Computed values

* BGaP2 (P-4m2): PBE+D3(BJ) lowest optical phonon at the zone centre (negative if imaginary) 164.1 cm⁻¹
* Li$_{2}$RuH$_{8}$ (Cm, monoclinic): r2SCAN+rVV10 net moment 0.00 μB per atom
* HgSnF$_{6}$ (R$\bar{3}$, rhombohedral): DFT-HSE06 computed band gap 4.51 eV
* LiZnAsO$_{3}$ (P$\bar{1}$, triclinic): DFT-r2SCAN density 4.09 g/cm³, energy above competing phases 29 meV/atom, cohesive energy 4.11 eV/atom
* CuTiF$_{7}$ (Imma, orthorhombic): DFT-r2SCAN density 3.34 g/cm³, cohesive energy 4.34 eV/atom
* Ra$_{2}$SrBr$_{6}$ (I4/mmm, tetragonal): r2SCAN+rVV10 (remark: without LO-TO splitting) top optical phonon 137 cm⁻¹
* rock-salt NaBr (Fm-3m), at 1.5 GPa: DFT (LDA) volume 23.2 Å³ per atom [lab value: NaBr (Fm-3m) at ambient pressure: volume = 26.64 Å³/atom (diffraction)]
* Co$_{5}$N (I4/m, tetragonal): DFT-r2SCAN volume 10.1 Å³ per atom
* HfAu2Sn (Fm-3m): DFT (LDA) lowest optical phonon at the zone centre (negative if imaginary) 86.16 cm⁻¹
* NbZnGa$_{2}$ (P4/mmm, tetragonal): DFT-r2SCAN net moment 0.00 μB per atom
* CaGe$_{3}$Te$_{4}$ (R3m, rhombohedral): r2SCAN+rVV10 volume 29.3 Å³ per atom
* Sc$_{2}$Ir$_{5}$Si$_{2}$B (P4/mbm, tetragonal): DFT-r2SCAN density 12.95 g/cm³, energy above competing phases 312 meV/atom, cohesive energy 6.59 eV/atom, states at Fermi level 0.21 per eV per atom
* KRhAs (P4/nmm, tetragonal): DFT-r2SCAN phonon-limited resistivity at 300 K along the best direction in r2SCAN 27.72 μΩ cm, ratio of the highest to the lowest resistivity by direction in r2SCAN 13.53, phonon-limited resistivity at 77 K by Ziman's formula in r2SCAN 6.88 μΩ cm, rise of the phonon-limited resistivity with temperature at 300 K in r2SCAN 0.36 % per K, Drude lifetime of the electrons at 300 K in r2SCAN 14.5 fs, plasma energy in r2SCAN 2.90 eV
* D022 titanium trialuminide, at p = 9 GPa: WC computed band gap 0.00 eV [lab value: TiAl3 (phase not stated) at ambient pressure: band gap = 0 eV (metallic, no gap)]
* thortveitite-type Cd2As2O7 (C2/m): DFT-PBEsol (remark: doubtful) lowest optical phonon at the zone centre (negative if imaginary) -85.56 cm⁻¹
* Al$_{2}$GeI$_{8}$ (C2/m, monoclinic): optB86b-vdW density 4.33 g/cm³